At the HSE06+D3 level, AgGaP2Se6 [P-31c] shows a theoretical lowest direct band-gap energy E_dir of 1.553 eV. In the lab, AgGaP2Se6 (α, orthorhombic, Pbca) shows a band gap of 2.6 eV.

At the HISS+SOC level, LaGaSe2 [P2_1, No. 4] shows a theoretical lowest direct band-gap energy E_dir of 1.507 eV, a G_Hill of 36.48 GPa, a VRH-averaged elastic modulus E of 90.03 GPa, a Poisson's ratio νH in the Hill approximation of 0.234, a polycrystalline longitudinal elastic wave velocity vl of 4.157 km/s and a transverse elastic wave velocity in the polycrystal of 2.450 km/s.

According to LDA, HgInN3O6 [R3] has a theoretical lowest direct band-gap energy E_dir of 1.808 eV.

At the HSE06 level, LiYTi2O6 [R3, No. 146] (+0.5% uniaxial strain parallel to [11-20]) shows a theoretical lowest direct band-gap energy E_dir of 4.866 eV, an E_strained − E_unstrained of 0.084 meV per atom and a σ (uniaxial, tension positive) of 0.823 GPa.

At the DD-RSH-CAM level, ZrSnPtS6 [P3m1, No. 156] (strained +1.5% in shear between [11-20] and [1-100]) shows a theoretical lowest direct band-gap energy E_dir of 2.044 eV.

At the PBEsol level, BaCaGe4O10 [P1] shows a theoretical lowest direct band-gap energy E_dir of 2.416 eV.

At the revPBE0 level, BaS3 [P-42_1m, No. 113] shows a theoretical lowest direct band-gap energy E_dir of 3.318 eV. Experiment gives BaS3 (P-421m) an optical gap of 2.6 eV (give or take 0.1, at room temperature, from a Tauc plot of transmittance, on a polycrystalline film).

According to HSE06, ordered Mg0.2Cd0.4Zn0.4O [P1, No. 1] (under biaxial strain of -2% in the (001) plane) has a theoretical lowest direct band-gap energy E_dir of 1.931 eV.

At the HSE06+D3(BJ) level, C12H24N2S2 [P-1, No. 2] (at 4.5 GPa) shows a theoretical lowest direct band-gap energy E_dir of 2.850 eV and a harmonic average of the effective mass of holes over crystal directions of 3.797 m0.

At the r²SCAN level, monoclinic WO3 [P2_1/c, No. 14] (uniaxial ε_[100] = -3%, ε⊥ = 0) shows a theoretical lowest direct band-gap energy E_dir of 2.416 eV. When unstrained WO3 (P21/c) is measured, the smallest direct gap is 3.5 eV (direct optical gap, photoelectrochemical).

At the HSE06 level, an ordered Cd0.75Hg0.25Te(11-20) slab [P3m1, No. 156] (6.9-Å-thick slab) shows a theoretical lowest direct band-gap energy E_dir of 2.299 eV. In experiments on Cd0.75Hg0.25Te (alloy, F-43m), the optical gap is 1.15 eV (film, electrodeposited as x = 0.72, annealed at 300 C with Hg loss, optical absorption).

At the HSE06 level, Ba3In2O6 [I4/mmm, No. 139] shows a theoretical lowest direct band-gap energy E_dir of 2.817 eV.

At the evGW@r2SCAN level, GaN [P4_2/mnm, No. 136] (at 12 GPa) shows a theoretical lowest direct band-gap energy E_dir of 3.978 eV. Measurements on GaN (wurtzite, P63mc) at ambient pressure find a band gap of 3.5 eV.

At the HSE06+D3 level, ordered GaTe0.125Se0.5S0.375 [P3m1, No. 156] (under biaxial strain of -2.4% in the (0001) plane) shows a theoretical lowest direct band-gap energy E_dir of 1.076 eV.

At the HSE06 level, ordered Ga0.2Al0.8As [I-4m2, No. 119] (+2% uniaxial strain parallel to [110]) shows a theoretical lowest direct band-gap energy E_dir of 2.067 eV, a harmonic average of the effective mass of holes over crystal directions of 0.241 m0, an E_strained − E_unstrained of 2.240 meV per atom and a σ (uniaxial, tension positive) of 1.706 GPa.

According to GW (G0W0@PBEsol), SrTaNO2 [Ima2, No. 46] has a theoretical lowest direct band-gap energy E_dir of 1.781 eV. In the lab, SrTaNO2 (alloy, I4/mcm) shows a band gap of 2.2 eV.